First-principles data

TlMg5Cd3Se9 (P1, #1) by HSEsol → volume per atom 27.3 Å3/atom
Sr2Pt3Ga4Sn (P-4m2, #115) by DFT-r2SCAN → volume per atom 20.7 Å3/atom
Pd5Au4 (C2/m, #12) by DFT-r2SCAN → volume per atom 16.0 Å3/atom
ScNiPt2 (P4/mmm, #123) by DFT-r2SCAN → volume per atom 14.8 Å3/atom
MgAg3 (P63/mmc, #194) by DFT-r2SCAN → volume per atom 17.4 Å3/atom; vs lab value: MgAg3 (Pm-3m): volume = 17.34 Å³/atom (diffraction)
Ti3Pt (Pm-3m, #221) by rMS-RPBEl → volume per atom 16.2 Å3/atom; vs lab value: Ti3Pt (Pm-3n): volume = 15.91 Å³/atom (diffraction)
RuNi2Cu2 (Imm2, #44) by DFT-r2SCAN → volume per atom 11.6 Å3/atom
Y2O2ClBr (P4mm, #99) by SOGGA → volume per atom 17.7 Å3/atom
Er2Al3N5 (Cmc21) by DFT-r2SCAN → volume per atom 12.7 Å3/atom
Zn2SnTe2Se2 (P2, #3), at 6 GPa by N12 → volume per atom 25.1 Å3/atom
CuZnAs (P63mc, #186) by SevenNet-0 (machine-learned potential) → volume per atom 18.3 Å3/atom
LaCmBr3Cl3 (P-6, #174), -3% uniaxial strain along [11-20] by DFT-PBEsol → volume per atom 26.5 Å3/atom
Li3PdPu2Se6 (C2/m, #12) by DFT-r2SCAN → volume per atom 22.4 Å3/atom
SnPb5S2Se4 (C2/m) by DFT-PBEsol → volume per atom 27.2 Å3/atom
orthorhombic I (Cmce, #64) by LAK → volume per atom 46.2 Å3/atom; vs lab value: volume = 42.63 Å³/atom (diffraction)
CaCd2As2 (I4/mmm, #139) by DFT-r2SCAN → volume per atom 24.0 Å3/atom; vs lab value: CaCd2As2 (P-3m1): volume = 23.99 Å³/atom (diffraction)
Sb16Te3 (R-3m, #166) by r2SCAN+rVV10 → volume per atom 31.1 Å3/atom
LaMg14Al (Amm2, #38) by DFT-r2SCAN → volume per atom 23.6 Å3/atom
HfV3O6 (P1) by r2SCAN+U → volume per atom 10.9 Å3/atom
Rh6PtSn (C2/m) by DFT-r2SCAN → volume per atom 14.6 Å3/atom
LiCuSe (P63/mmc, #194) by DFT-PBEsol → volume per atom 16.3 Å3/atom
Li3TaSeS3 (R3m, #160) by r2SCAN+rVV10 → volume per atom 27.6 Å3/atom
CrFe6Ni7 (P4/mmm, #123), at 1.5 GPa by DFT-r2SCAN → volume per atom 11.0 Å3/atom
Sc6CuAuIn4 (I4/mmm, #139), +3% biaxial strain in the (001) plane by DFT-PBEsol → volume per atom 20.6 Å3/atom
Mg3ZnIn (C2/m) by DFT-r2SCAN → volume per atom 20.7 Å3/atom
ZrAl2 (I41/amd, #141) by DFT-r2SCAN → volume per atom 17.9 Å3/atom
CsH2AsO4 (Fdd2) by DFT-PBEsol → volume per atom 15.6 Å3/atom; vs lab value: volume = 15.72 Å³/atom (diffraction)
Mo3WO12 (Cm, #8), -2.4% biaxial strain in the (001) plane by DFT-PBEsol → volume per atom 13.8 Å3/atom
VRh2Pt3 (Fddd, #70) by DFT-r2SCAN → volume per atom 14.4 Å3/atom
Sc6P5S (C2/m, #12) by DFT-r2SCAN → volume per atom 18.6 Å3/atom
NaSbTeO6 (P-31c) by DFT-r2SCAN → volume per atom 13.4 Å3/atom
Ba3ScHf2O9 (P-3m1) by DFT-r2SCAN → volume per atom 14.6 Å3/atom